First-principles data

compound, symmetry, case, measured, method, volume per atom [Å³ per atom]
potassium neodymium erbium selenide (K2NdErSe4), No. 10, -, -, r2SCAN+rVV10, 29.2
lithium azide (LiN3), No. 12, -, -, LAK, 10.7
BaFeO2H, No. 123, spins parallel, -, PBEsol, 11.5
calcium bismuth oxide (Ca7Bi3O2), No. 65, -, -, r2SCAN+rVV10, 24.5
hafnium nickel copper silicide (HfNiCuSi2), No. 119, -, -, r2SCAN, 13.6
barium iridium gallium boride (BaIr2Ga2B), No. 123, -, -, r2SCAN, 18.3
hexagonal chromium heminitride, -, -, volume 9.97 Å³/atom (diffraction), OFR2, 9.5
cesium rubidium strontium arsenide (CsRbSr2As2), No. 99, -, -, vdW-DF3-opt1, 38.3
4Hb-TaS2, P63/mmc, -, TaS2 (Fmm2): volume 35.06 Å³/atom (diffraction), optB86b-vdW, 19.0
ScAu6Zn8, R-3, -, -, r2SCAN, 17.7
CaAuZn2 intermetallic, No. 63, -, -, r2SCAN, 19.4
RbUSeS, No. 160, -, -, r2SCAN+rVV10, 30.0